When Co2 Ga1 Mg2 [#71] is calculated with DFT (r2SCAN), the average net Bader charge per Mg atom is 1.55 e, the average net Bader charge per Co atom is -1.27 e and the average net Bader charge per Ga atom is -0.56 e.
When Ba2 Mn1 Nb1 O6 [#15] is calculated with r²SCAN+U, the mean-field transition temperature TMF is 80 K, the TCW is 22 K, the magnon bandwidth is 20 meV, the largest spin-wave velocity is 7.0 km/s and the lowest magnon velocity is 0.66 km/s.
When B2 YRh [#221] is calculated with rev-vdW-DF2, the lattice parameter along the a axis is 3.408 angstrom. When it is measured, a = 3.407 Å (B2 (CsCl type), superlattice lines not detected).
When Ga1 In1 Pd1 Sr1 [#160] is calculated with DFT (r2SCAN), the compression modulus is 56 GPa.
When non-crystalline hafnium aluminum zirconium oxide (Al/(Hf+Al+Zr) = 0.36, Zr/(Hf+Al+Zr) = 0.05) is calculated with r²SCAN+rVV10 (remark: a learned potential made the glass), the density is 7.456 g cm⁻³, the modulus of elasticity is 160.095 GPa, the average coordination number of the cations is 5.838, the average nearest-neighbor bond length is 2.028 angstrom and the formation energy per atom is -3.547 eV atom⁻¹.
When a N dopant on an O site neighboring a H interstitial defect in alpha-stannous oxide [#129] is calculated with hybrid DFT (HSE06), the E_bind for N_O′ + H_i^{•} → (N_O-H_i)^{×} (energy released on pairing) is 0.76 eV.
When C5H7BrO2 [#19] is calculated with r²SCAN+rVV10, the shear modulus is 6.4 GPa, the modulus of elasticity is 16.4 GPa, the Poisson's ratio σ is 0.28, the density is 2.04 g cm⁻³, the bulk modulus −V(∂P/∂V) is 12.1 GPa and the elastic anisotropy index Aᵁ is 0.59.
We ran DFT (r2SCAN) on BaZn [Pm-3m] and found that its number of electrons in occupied 5p states per Ba atom is 6.0, its normalized first moment of the occupied Ba 5p projected density of states about EF is -14.09 eV, its number of electrons in occupied 3d states per Zn atom is 10 and its normalized first moment of the occupied Zn 3d projected density of states about EF is -7.20 eV.
We ran r²SCAN+rVV10 on rhenium(VI) oxytetrafluoride [#15] and found that its E_above_hull is 0.0 meV per atom, its atomization energy per atom is 4.68 eV atom⁻¹, its density is 5.65 g cm⁻³ and its heat of formation with spin-orbit effects included is -2.265 eV atom⁻¹.
We ran hybrid DFT (HSE06) on the (100) surface of CaNi2Ga2 [I4/mmm] (6.1 Å film) (remark: doubtful: it includes the strain energy of another functional's geometry) and found that its specific surface energy is 1.1 J/m^2.
When F9 Sr4 [#139] is calculated with DFT (r2SCAN), the average net Bader charge per Sr atom is 1.73 e and the average net Bader charge per F atom is -0.77 e.
When Ca3SiO [Pnma] (-2.25% uniaxial strain along [100], other dimensions held) is calculated with DFT-PBEsol, the calculated bandgap is 0.0 eV. Measurements on unstrained Ca3SiO (Pnma) find a band gap of 0.87 eV (powder, diffuse reflectance).